DFT results

- K$_2$ReI$_2$Cl$_4$ [#139]: r2SCAN+rVV10 net magnetization 0.00 μB per atom
- F-43m ZnTe(110) on Ia-3d Y3Al5O12(110): r2SCAN+rVV10 with HSE06 band edges valence band offset (film relative to the substrate) 2.98 eV, conduction band offset (film relative to the substrate) -1.23 eV
- Ba2LaSbO6 [C2/m]: r2SCAN shifted to the HSE06 gap RI (long-wavelength limit) 1.94, high-frequency relative permittivity 3.76, 589 nm refractive index 1.97, birefringence Δn at long wavelengths 0.016, Δn(589 nm) 0.017, Abbe number (ν$_d$) 43
- SrSn$_4$ [#166], treated as non-magnetic: r2SCAN+rVV10 atomic volume 33.9 A^3/atom; vs measured: SrSn4 (Cmcm): volume 28.32 Å³/atom (293 K, diffraction)
- Ti$_{12}$AlSi$_5$C$_6$ [#189]: DFT-PBEsol ΔH$_f$ -0.87 eV per atom
- MgPtIn [#216]: optPBE-vdW lowest optical phonon frequency at Γ (imaginary shown as negative) 132.8 cm-1
- C$_8$H$_8$Ag$_2$N$_6$O$_7$S [#9]: hybrid DFT (HSE06) computed band gap 3.20 eV
- TaNbO5 [P4/nmm]: TM atomic volume 14.2 A^3/atom
- wurtzite indium bismuthide, (11$\bar{2}$0) facet, slab thickness = 9.5 Å: SOGGA valence band maximum below the vacuum level 4.30 eV
- V$_4$Cr$_5$ [#139], (1 0 0) facet, slab thickness = 8.6 Å: hybrid DFT (HSE06) (remark: doubtful: it includes the strain energy of another functional's geometry) specific surface energy 3.72 J/m2
- Y2CoSi [Amm2]: r2SCAN + SOC total spin magnetisation (μ₀M_spin) 0.12 T
- Ba$_3$Pt$_2$Bi$_4$ [#12]: r2SCAN+rVV10 shear modulus of elasticity 18.4 GPa, Young's modulus (Y) 48.7 GPa, Poisson's ratio (μ) 0.32, theoretical density 9.08 g cm⁻³, incompressibility K 41.6 GPa, elastic anisotropy index Aᵁ 1.8
- Zr$_3$TiF$_{15}$ [#15]: r2SCAN+U ΔH$_f$ -3.98 eV per atom
- SbSeCl [#166], sheet, layer count 3: r2SCAN+D4 cleaving energy 0.21 J/m2
- Ba2OI2 [Ibam], at 300 K: r2SCAN+rVV10 median group velocity of heat-carrying phonons along the direction of lowest thermal conductivity 1.0 km s⁻¹, κ-weighted median phonon lifetime for transport along the least conductive direction 5.5 ps
- ErRu2Si2 [I4/mmm]: DFT (r2SCAN) maximum ρλ over the transport axes 15.9 ×10⁻¹⁶ Ω m²
- C$_{12}$H$_{12}$N$_2$O$_2$S$_2$Zn [#43]: r2SCAN+rVV10 E_above_hull 209 meV/atom, cohesive energy E$_c$ 4.83 eV per atom, theoretical density 1.84 g cm⁻³
- Y$_2$WO$_6$ (yttrium oxytungstate) [#13]: DFT (r2SCAN) mean on-site force constant Φ$_{ii}$ of Y 226 N/m, mean on-site force constant Φ$_{ii}$ of W 683 N/m, mean on-site force constant Φ$_{ii}$ of O 225 N/m
- FeSeS [#31]: hybrid DFT (HSE06) computed direct gap E$_g$^dir 2.30 eV
- CuMg$_{31}$Ti$_7$NbN$_{32}$ [#1]: r2SCANh computed band gap 2.04 eV
- anatase titanium dioxide [#141]: PET-OMAD-S (machine-learned potential) lowest optical phonon frequency at Γ (imaginary shown as negative) 125.8 cm-1, Tr(κ$_L$)/3 at 300 K 9.056 W/(m·K), basal-plane (⊥ c) lattice thermal conductivity at T = 300 K 10.89 W/(m·K), lattice thermal conductivity κ$_L$ along c at 300 K 5.378 W/(m·K), isotopically pure lattice thermal conductivity κ$_{pure}$ at 300 K, averaged over x, y and z 9.081 W/(m·K); vs measured: TiO2 (I41/amd): thermal conductivity 13.9 W/(m K) (film, 345 nm, in the basal plane, 295 K, beam-offset time-domain thermoreflectance), thermal conductivity 4.3 W/(m K) (film, 345 nm, along c, 295 K, time-domain thermoreflectance); TiO2 (anatase, I41/amd): thermal conductivity 5.7 W/(m K) (300 nm polycrystalline sputtered film, through-thickness, electrical conductivity below 3 S/m, pulsed light heating thermoreflectance)
- MnTe$_6$O$_{13}$ [#148]: r2SCAN+U shifted to the HSE06 gap RI (long-wavelength limit) 2.17, high-frequency relative permittivity 4.70, 589 nm refractive index 2.25, birefringence Δn at long wavelengths 0.074, Δn(589 nm) 0.089, Abbe number (ν$_d$) 20
- Ce$_3$Cu$_4$Ge$_4$ [#71]: DFT (r2SCAN) per-atom electron population of the occupied Ge(4s) states 1.4, DOS-weighted average of E − E$_F$ over occupied Ge 4s states -8.58 eV, per-atom electron population of the occupied Ge(4p) states 3.1, DOS-weighted average of E − E$_F$ over occupied Ge 4p states -2.53 eV
- Sr$_2$Cu(AsO$_4$)$_2$ [#12]: r2SCAN+U theoretical density 4.29 g cm⁻³, decomposition energy (negative if stable) 3 meV/atom
- MgTiCuIn [#99]: DFT (r2SCAN) local magnetic moment on Ti 0.72 μB, local magnetic moment on Cu 0.05 μB
- BaHfSeS2 [P4/mmm]: r2SCAN+rVV10 shifted to the HSE06 gap computed absorption onset energy minus bandgap 0.42 eV, direct absorption edge (α = 10 μm⁻¹) 2.17 eV, linear absorption coefficient (direct transitions, 589 nm) 8.5 per μm, limiting efficiency of a 0.5-micrometre-thick solar cell based on the direct absorption spectrum 20.8 %
- LaRu$_2$Sn$_2$B [#123]: DFT (r2SCAN) CIELAB lightness L* 70, a* coordinate in CIELAB color space 4, CIELAB yellow-blue coordinate b* -4, chroma C* 5
- YP$_5$ (yttrium pentaphosphide) [#11]: HSE06 + SOC Seebeck coefficient along the maximum-conductivity direction at zero doping and T = 600 K -263 μV K⁻¹, Seebeck coefficient along the maximum-conductivity direction at zero doping and T = 900 K -224 μV K⁻¹, Seebeck coefficient α without doping (second most conductive axis, T = 600 K) -381 μV K⁻¹, Seebeck coefficient α without doping (second most conductive axis, T = 900 K) -319 μV K⁻¹
- Hf$_2$V$_3$Cr [#166]: DFT (r2SCAN) modulus of the Hf atomic spin moment with SO coupling 0.14 μB, modulus of the V atomic spin moment with SO coupling 1.01 μB, modulus of the Cr atomic spin moment with SO coupling 2.18 μB, net spin magnetic moment including spin–orbit interaction 1.93 μB per formula unit
- ordered GaSb$_{0.75}$As$_{0.25}$ [#121]: r2SCAN and r2SCAN+rVV10 static ε$_r$ 15.9; vs measured: GaSb0.75As0.25 (alloy): static permittivity 13.6 (film, 77 K, spectral thermal emittance)
- chalcopyrite-type zinc silicon phosphide, lead replacing zinc, 1-in-8 replacement: hybrid DFT (HSE06) (remark: doubtful) computed width of the largest electronic gap close to E$_F$ 0.499 eV, total magnetic moment per cell 0.000 μB; vs measured: ZnSiP2 (chalcopyrite, I-42d): band gap 2.13 eV (300 K, pseudodirect, undoped)
- YAgAu$_2$Zn$_2$ [#164]: DFT (r2SCAN) reflectance at a wavelength of 450 nm 53 %, reflectance at a wavelength of 550 nm 68 %, reflectance at a wavelength of 633 nm 69 %, reflectance at a wavelength of 650 nm 70 %